Calculations on tetragonal Zr4NiGe (I422, #97) with WC yield a density of states N(E) averaged over approximately EF ± 0.2 eV of 1.183 states/eV per atom. Calculations on tetragonal Pb3BeN2O (P4/mmm, #123) with TPSS yield a density of states N(E) averaged over approximately EF ± 0.2 eV of 0.254 states/eV per atom. With HSE, we obtain for monoclinic Cu7Sn3 (C2/m, #12) a density of states N(E) averaged over approximately EF ± 0.2 eV of 0.237 states/eV per atom. Calculations on B4N3As (P3m1) (+1.2% biaxial strain in the (0001) plane) with r²SCAN yield a density of states N(E) averaged over approximately EF ± 0.2 eV of 0.121 states/eV per atom and a ⟨σ∥⟩ (tension positive) of 3.257 GPa. With BLYP, we obtain for the (010) surface of monoclinic BaLa5Sb6 (C2/m, #12) (6.9 Å film) a density of states N(E) averaged over approximately EF ± 0.2 eV of 0.794 states/eV per atom. Calculations on Ba2CdGa7 (P-4m2) with r²SCAN yield a density of states N(E) averaged over approximately EF ± 0.2 eV of 0.306 states/eV per atom. With r²SCAN, we obtain for tetragonal AuCu3 (I4/mmm, #139) a density of states N(E) averaged over approximately EF ± 0.2 eV of 0.276 states/eV per atom, a mean magnitude of the group velocity on the Fermi surface of 10.81 10⁵ m/s, an isotropically averaged Drude plasma energy of 8.244 eV, an in-plane Drude plasma frequency of 8.011 eV, an intraband plasma energy for polarisation parallel to the c axis of 8.691 eV and a mean ρ0 × λ over crystal directions of 8.091 10⁻¹⁶ Ω m². Calculations on tetragonal PtAl4Ga (P4/mmm, #123) (on the lattice of PtAl4Si) with r2SCAN+SOC yield a density of states N(E) averaged over approximately EF ± 0.2 eV of 0.239 states/eV per atom. With rSCAN, we obtain for orthorhombic manganese diboride (Pmmn, #59) a density of states N(E) averaged over approximately EF ± 0.2 eV of 0.203 states/eV per atom, a spin polarization near EF of -20.29 % and a highest spin moment of any atom of 1.029 Bohr magnetons. When MnB2 (P6/mmm) is measured, the ordered moment is 2.6 μB (for Mn, 77 K). Calculations on L12 Fe3Ge with GGA-PBEsol yield a density of states N(E) averaged over approximately EF ± 0.2 eV of 0.766 states/eV per atom, a mean magnitude of the group velocity on the Fermi surface of 2.337 10⁵ m/s, a spin polarization near EF of -65.12 % and a highest spin moment of any atom of 2.111 Bohr magnetons. Experimentally, it has an ordered moment of 2.2 μB (for Fe, by magnetisation measurements). With HSE, we obtain for tetragonal CaCu2Ag2 (I4/mmm, #139) a density of states N(E) averaged over approximately EF ± 0.2 eV of 0.325 states/eV per atom. Calculations on Ta5Nb4 (Fmmm) (-2.25% uniaxial strain along [010], other dimensions held) with optB88-vdW yield a density of states N(E) averaged over approximately EF ± 0.2 eV of 1.402 states/eV per atom. Calculations on A15 V3Sn (-1.5% biaxial strain in the (111) plane) with rev-vdW-DF2 (remark: doubtful: the average over energy may be far from the value at the Fermi level itself, and can even change the other way) yield a density of states N(E) averaged over approximately EF ± 0.2 eV of 1.514 states/eV per atom. With GGA-PBEsol, we obtain for tetragonal Ba3SrMg4 (P4/mmm, #123) a density of states N(E) averaged over approximately EF ± 0.2 eV of 0.841 states/eV per atom. With BLYP, we obtain for orthorhombic PdNi2B (Cmcm, #63) (-0.5% biaxial strain in the (001) plane) a density of states N(E) averaged over approximately EF ± 0.2 eV of 0.597 states/eV per atom. Calculations on cubic uranium trisilicide (Pm-3m, #221) with HSE yield a density of states N(E) averaged over approximately EF ± 0.2 eV of 0.497 states/eV per atom, a mean magnitude of the group velocity on the Fermi surface of 5.672 10⁵ m/s, a G_VRH of 91.91 GPa, an E_VRH of 228.5 GPa, a stiffness matrix element C11 of 252.2 GPa and a stiffness matrix element C12 of 96.47 GPa.